NaAg₂ (Fd-3m) | SevenNet-0 (machine-learned potential) | lowest zone-center optical phonon frequency (negative if imaginary): 38.33 cm⁻¹
BaSrCu₂O₄ (Amm2) | MACE-MPA-0 (machine-learned potential) | lowest zone-center optical phonon frequency (negative if imaginary): 61.71 cm⁻¹
Rb₂NaRhF₆ (Fm-3m) | DFT-PBEsol | lowest zone-center optical phonon frequency (negative if imaginary): 63.04 cm⁻¹
TaNb₂ (I4/mmm) | DFT-r2SCAN | lowest zone-center optical phonon frequency (negative if imaginary): 148.9 cm⁻¹
AlBP₂ (P-4m2), -0.75% biaxial strain in the (110) plane | DFT-PBEsol | lowest zone-center optical phonon frequency (negative if imaginary): 176.8 cm⁻¹
BaPbSn₂O₆ (P4/mmm) | DFT-PBEsol | lowest zone-center optical phonon frequency (negative if imaginary): -82.88 cm⁻¹ | average high-frequency dielectric constant: 5.429
gamma-MoC (P-6m2) | DFT-PBE | lowest zone-center optical phonon frequency (negative if imaginary): 525.8 cm⁻¹
Li3Sb (Fm-3m), +1% uniaxial strain along [111] | DFT-PBEsol | lowest zone-center optical phonon frequency (negative if imaginary): 168.7 cm⁻¹
PbTe (lead(II) telluride) (P-6m2) | DFT-PBEsol | lowest zone-center optical phonon frequency (negative if imaginary): -34.29 cm⁻¹
AuCu3-type ScGa₃, -1.5% biaxial strain in the (111) plane | DFT-PBE | lowest zone-center optical phonon frequency (negative if imaginary): 128.0 cm⁻¹
NbCo2Al (P4/mmm) | DFT (LDA) | lowest zone-center optical phonon frequency (negative if imaginary): 166.5 cm⁻¹
YScIn₂N₄ (P4mm) | PET-OMat-S+D3(BJ) (machine-learned potential) | lowest zone-center optical phonon frequency (negative if imaginary): 102.4 cm⁻¹
PtTe (P-6m2) | DFT-PBEsol | lowest zone-center optical phonon frequency (negative if imaginary): 56.79 cm⁻¹
SiGeO₄ (Cmmm) | DFT-PBEsol | lowest zone-center optical phonon frequency (negative if imaginary): 181.5 cm⁻¹ | mean phonon thermal conductivity κ_ph at a temperature of 300 K: 49.73 W/m-K | isotropic average of the lattice thermal conductivity tensor at 300 K in the absence of isotopic disorder: 52.16 W/m-K
Zr₃Te₂S (R32), +1.6% biaxial strain in the (0001) plane | PET-OMat-S (machine-learned potential) | lowest zone-center optical phonon frequency (negative if imaginary): 105.2 cm⁻¹
γ-titanium aluminide, at 5 GPa | DFT (LDA) | lowest zone-center optical phonon frequency (negative if imaginary): 286.2 cm⁻¹
MoTiGe₂Si₂ (F222) | PET-MAD-S 1.6 (machine-learned potential) | lowest zone-center optical phonon frequency (negative if imaginary): 127.1 cm⁻¹
TiMoC (R3m) | MACE-MPA-0 (machine-learned potential) | lowest zone-center optical phonon frequency (negative if imaginary): 152.9 cm⁻¹
zinc-blende GaAs (F-43m), -2.4% uniaxial strain along [110] | DFT-PBEsol | lowest zone-center optical phonon frequency (negative if imaginary): 264.6 cm⁻¹
LuBr2 (Fm-3m) | AM05 | lowest zone-center optical phonon frequency (negative if imaginary): 108.0 cm⁻¹
white tin (tin), at 1 GPa | MACE-MPA-0 (machine-learned potential) | lowest zone-center optical phonon frequency (negative if imaginary): 48.94 cm⁻¹
GeSi₃ (P-4m2), on the lattice of SnSi3 | GFN1-xTB (tight binding) | lowest zone-center optical phonon frequency (negative if imaginary): 112.5 cm⁻¹
Mg₃NF₃ (Pm-3m) | DFT-PBEsol | lowest zone-center optical phonon frequency (negative if imaginary): 191.8 cm⁻¹ | mean phonon thermal conductivity κ_ph at a temperature of 300 K: 17.76 W/m-K | isotropic average of the lattice thermal conductivity tensor at 300 K in the absence of isotopic disorder: 18.24 W/m-K
fluorite-type strontium chloride (Fm-3m), +3% biaxial strain in the (001) plane | PET-OMat-S (machine-learned potential) | lowest zone-center optical phonon frequency (negative if imaginary): 108.4 cm⁻¹
wurtzite germanium carbide (P6₃mc), at 1.5 GPa | DFT-PBEsol | lowest zone-center optical phonon frequency (negative if imaginary): 149.8 cm⁻¹ | mean phonon thermal conductivity κ_ph at a temperature of 300 K: 261.0 W/m-K | κ_ph(300 K) perpendicular to the c axis: 265.4 W/m-K | lattice contribution to the c-axis thermal conductivity at 300 K: 252.1 W/m-K | isotropic average of the lattice thermal conductivity tensor at 300 K in the absence of isotopic disorder: 871.3 W/m-K
α-germanium monotelluride (R3m), +1% biaxial strain in the (11-20) plane | DFT-PBEsol | lowest zone-center optical phonon frequency (negative if imaginary): 77.22 cm⁻¹
NbVRuC (P-6m2) | PET-MAD-S 1.6 (machine-learned potential) | lowest zone-center optical phonon frequency (negative if imaginary): 40.49 cm⁻¹
Nb4Ru2CN (P-3m1) | DFT-r2SCAN | lowest zone-center optical phonon frequency (negative if imaginary): 43.00 cm⁻¹
ScInN2 (R3m) | DFT-PBE | lowest zone-center optical phonon frequency (negative if imaginary): 108.5 cm⁻¹
MgZn₂Se₃ (I-4m2) | PET-OMat-S (machine-learned potential) | lowest zone-center optical phonon frequency (negative if imaginary): 62.91 cm⁻¹ | mean phonon thermal conductivity κ_ph at a temperature of 300 K: 11.65 W/m-K | κ_ph(300 K) perpendicular to the c axis: 12.88 W/m-K | isotropic average of the lattice thermal conductivity tensor at 300 K in the absence of isotopic disorder: 12.17 W/m-K; vs measured: MgZn2Se3 (alloy, P63mc): thermal conductivity 2.287 W/(m K) (295 K, photopyroelectric calorimetry)
Zn₂SSe (P3m1), +0.8% biaxial strain in the (0001) plane | SevenNet-0 (machine-learned potential) | lowest zone-center optical phonon frequency (negative if imaginary): 67.85 cm⁻¹
B₆P (boron subphosphide) (R-3m) | DFT-PBEsol | lowest zone-center optical phonon frequency (negative if imaginary): 323.5 cm⁻¹ | mean phonon thermal conductivity κ_ph at a temperature of 300 K: 199.9 W/m-K | κ_ph(300 K) perpendicular to the c axis: 209.1 W/m-K | lattice contribution to the c-axis thermal conductivity at 300 K: 181.6 W/m-K | isotropic average of the lattice thermal conductivity tensor at 300 K in the absence of isotopic disorder: 224.9 W/m-K; vs measured: thermal conductivity 38 W/(m K) (boron carbide type, polycrystal, 300 K), thermal conductivity 0.38 W/(cm K) (rhombohedral)